Calculated properties

[r²SCAN+U] monoclinic Cu3Mg3(AsO4)4 in P2_1/c, no. 14: distance to the convex hull = 11 meV/atom, crystallographic density Dx = 4.36 g/cm³
[HSE06] orthorhombic TaSbO4 in Pnna, no. 52: calculated Eg = 4.18 eV; vs measured: TaSbO4 (Pna21): band gap 3.7 eV (powder, diffuse reflectance)
[r2SCAN] hexagonal Ba5GaAl5 in P-6m2, no. 187: EFG Vzz (Ga) = -2.70 ×10²¹ V/m², Ga quadrupolar asymmetry parameter ηQ = 0.00, magnitude of e²qQ/h at the Ga site = 11.1 MHz, highest Ga NQR frequency = 5.57 MHz
[r2SCAN] tetragonal LaMg2InGe in I4mm, no. 107: NN In–Ge separation = 2.67 Å, NN Mg–Ge separation = 2.77 Å, NN La–Ge separation = 3.40 Å
[r2SCAN] Hf7ZrO16 in P1: electron DOS mass mde = 4.9 m0, effective density of states for electrons at T = 300 K = 2.7e+20 cm⁻³, energy of the next conduction band above the lowest one = 0.07 eV, effective mass of a hole (m*h) = 2.2 m0, DOS effective mass m*_DOS (holes) = 2.7 m0, effective density of states in the valence band at 300 K = 1.1e+20 cm⁻³
[r2SCAN] monoclinic Ca4Pd3 in C2/m, no. 12: mean atomic volume = 26.1 Å³ per atom
[r2SCAN] tetragonal CrRh4CuAl2 in P4/mmm, no. 123: Bader partial charge averaged over Cr sites = 1.00 e, Bader partial charge averaged over Rh sites = -1.28 e, Bader partial charge averaged over Cu sites = 0.16 e, Bader partial charge averaged over Al sites = 1.98 e
[r²SCAN+rVV10] tetragonal In2S3 in I4_1md, no. 109: ab-plane hole mass = 1.2 m0, c-axis hole effective mass = 4.4 m0
[r²SCAN+rVV10 with HSE06 band edges] TiN(001) on ZnAl2O4(001): electron Schottky barrier = 1.37 eV
[PET-OMat-S (machine-learned potential)] cubic Rb2InBiBr6 in Fm-3m, no. 225: mean atomic volume = 42.6 Å³ per atom
[r2SCAN] cubic CoAsS in P2_13, no. 198: Kurtz–Perry effective second-harmonic generation coefficient dKP = 9.26 pm/V, max. d_SHG (all polarizations parallel) = 12.6 pm/V, index of refraction = 4.336, Miller δ = 0.002 pm/V
[r2SCAN] orthorhombic TaAl in Cmcm, no. 63: absorptive part of the interband relative permittivity at 3 eV = 18, absorptive part of the interband relative permittivity at 5 eV = 12
[r²SCAN with HSE06 band edges] VCoSi contact on Ge(001) (remark: this method failed its lab check): electron Schottky barrier = 0.53 eV, hole Schottky barrier = 0.12 eV
[r²SCAN+rVV10] Ba2Cd2O2TeS in P3m1: distance to the convex hull = 11 meV/atom, crystal binding energy relative to isolated atoms = 4.12 eV/atom, crystallographic density Dx = 5.61 g/cm³, formation energy with SOC = -1.823 eV/atom
[r2SCAN] AgBO2 in Cc: elastic tensor component C46 = -6.7 GPa
[r²SCAN+U] triclinic CoCrF6 in P-1, no. 2: elastic tensor component C44 = 70.1 GPa, elastic tensor component C55 = 66.6 GPa, elastic tensor component C66 = 48.7 GPa, elastic tensor component C14 = -28.9 GPa, elastic tensor component C15 = 1.1 GPa, elastic tensor component C16 = 2.4 GPa